Values from experiment

## Fe2S3O12 (P21/c, 68 atoms per cell, diffraction)
Measured results
unit cell volume: 788.8 Å³, or 11.60 Å³ per atom

## GeF4 (cubic, I-43m, Z = 2, 213 K)
Measured results
unit cell volume: 165 Å³, or 16.50 Å³ per atom

## ZnH6C2O6 (P21/c, Z = 4, 213 K, diffraction)
Measured results
unit cell volume: 570.3 Å³, or 9.51 Å³ per atom

## K3NaTh2O6 (C2/c, 48 atoms per cell, diffraction)
Measured results
unit cell volume: 852.3 Å³, or 17.76 Å³ per atom

## HgBa2Ca2Cu3O8 (Hg-1223, P4/mmm, 16 atoms per cell)
Measured results
unit cell volume: 233.9 Å³, or 14.62 Å³ per atom

## CS2 (Cmce, Z = 4, single crystal, 143 K, single-crystal X-ray diffraction)
Measured results
unit cell volume: 315.3 Å³, or 26.28 Å³ per atom

## Na3YC3O9 (Ama2, Z = 4, 293 K, diffraction)
Measured results
unit cell volume: 752.2 Å³, or 11.75 Å³ per atom

## CoIn2S4 (spinel, Fd-3m, Z = 8)
Measured results
unit cell volume: 1177 Å³, or 21.02 Å³ per atom

## AlN (wurtzite, P63mc, Z = 2)
Measured results
unit cell volume: 41.71 Å³, or 10.43 Å³ per atom

## EuAg5 (P6/mmm, Z = 1, diffraction)
Measured results
unit cell volume: 127 Å³, or 21.17 Å³ per atom

## AgCN (R3m, R3m, hexagonal axes, 9 atoms per cell)
Measured results
unit cell volume: 164.9 Å³, or 18.32 Å³ per atom

## Ge3Bi4O12 (I-43d, 76 atoms per cell, diffraction)
Measured results
unit cell volume: 1157 Å³, or 15.22 Å³ per atom

## FeSnRh2 (I4/mmm, Z = 2)
Measured results
unit cell volume: 119 Å³, or 14.88 Å³ per atom

## C6H4O7Sr (P-1, 36 atoms per cell, 295 K, diffraction)
Measured results
unit cell volume: 398.7 Å³, or 11.08 Å³ per atom

## NH4IO4 (tetragonal, I41/a, 40 atoms per cell)
Measured results
unit cell volume: 453.7 Å³, or 11.34 Å³ per atom

## Gd3Ga5O12 (cubic, Ia-3d, 160 atoms per cell, single crystal)
Measured results
unit cell volume: 1899 Å³, or 11.87 Å³ per atom

## KLiMoH2O5 (Pbca, 80 atoms per cell, 293 K, diffraction)
Measured results
unit cell volume: 1055 Å³, or 13.18 Å³ per atom

## Na2Se (antifluorite, Fm-3m, Z = 4)
Measured results
unit cell volume: 317.6 Å³, or 26.47 Å³ per atom

## C4H9F3O3PS (R-3m, hexagonal axes, Z = 6, 213 K, diffraction)
Measured results
unit cell volume: 1315 Å³, or 10.43 Å³ per atom

## LiFe6Ge5 (R-3m, hexagonal axes, 72 atoms per cell, diffraction)
Measured results
unit cell volume: 963.1 Å³, or 13.38 Å³ per atom

## Zn2As2O7 (C2/c, Z = 12, 240 K, diffraction)
Measured results
unit cell volume: 1601 Å³, or 12.13 Å³ per atom

## C15H13Cl4N3Zn (Imm2, Z = 2, 293 K, diffraction)
Measured results
unit cell volume: 902.8 Å³, or 12.54 Å³ per atom

## LiGa (Fd-3m, Z = 8, diffraction)
Measured results
unit cell volume: 234.8 Å³, or 14.67 Å³ per atom

## ErInPd2 (Fm-3m, Z = 4, diffraction)
Measured results
unit cell volume: 298.1 Å³, or 18.63 Å³ per atom

## Ca5Si2SO12 (Pnma, 80 atoms per cell, diffraction)
Measured results
unit cell volume: 1075 Å³, or 13.44 Å³ per atom

## LiCO4N4H4 (C2/c, 112 atoms per cell, 153 K, diffraction)
Measured results
unit cell volume: 1022 Å³, or 9.12 Å³ per atom

## Mg10Ir19B16 (I-43m, Z = 2)
Measured results
unit cell volume: 1180 Å³, or 13.11 Å³ per atom

## TaB (Cmcm, 8 atoms per cell, polycrystal, X-ray diffraction)
Measured results
unit cell volume: 89.69 Å³, or 11.21 Å³ per atom

## Na2MgSi5O12 (P2/c, Z = 2, diffraction)
Measured results
unit cell volume: 408.2 Å³, or 10.20 Å³ per atom

## CdBiS2Br (C2/m, 20 atoms per cell, 293 K, diffraction)
Measured results
unit cell volume: 498.9 Å³, or 24.94 Å³ per atom

## InN (cubic, F-43m, Z = 4, 300 K)
Measured results
unit cell volume: 123.5 Å³, or 15.44 Å³ per atom

## FeSi2 (beta, orthorhombic, Cmce, 48 atoms per cell, Cmce setting, powder XRD)
Measured results
unit cell volume: 604.3 Å³, or 12.59 Å³ per atom